Laboratory data

compound	volume of the unit cell (experimental)
CsVCl3 (P63/mmc, Z = 2, diffraction)	272.8 Å³, or 27.28 Å³ per atom
Ti3Li2MgO8 (ordered spinel, P4332, Z = 4, X-ray diffraction)	587.4 Å³, or 10.49 Å³ per atom